{"compound": "CsCl-type LaAg", "space_group": "Pm-3m", "method": "r2SCAN+D3", "orientation-averaged shear modulus G [GPa]": 18.3, "Young's modulus (isotropic average) [GPa]": 49.7, "isotropic Poisson's ratio": 0.357, "elastic tensor component C11 [GPa]": 74.1, "elastic tensor component C12 [GPa]": 49.6, "elastic tensor component C13 [GPa]": 49.6, "lab value": "C11 = 60.3 GPa (270 K, elastic constant measurement), C12 = 43.2 GPa (270 K, elastic constant measurement)"}
{"compound": "hcp cadmium", "method": "DFT-r2SCAN", "orientation-averaged shear modulus G [GPa]": 23.1, "Young's modulus (isotropic average) [GPa]": 59.7, "isotropic Poisson's ratio": 0.291, "elastic tensor component C11 [GPa]": 127, "elastic tensor component C12 [GPa]": 47.5, "elastic tensor component C13 [GPa]": 32.4, "lab value": "shear modulus = 24 GPa (hexagonal), Young's modulus = 50 GPa (hcp), Poisson's ratio = 0.3 (polycrystal, 295 K), C11 = 121.2 GPa (single crystal), C12 = 39.77 GPa (hexagonal, single crystal, 298 K), C13 = 40.6 GPa (hcp, single crystal)"}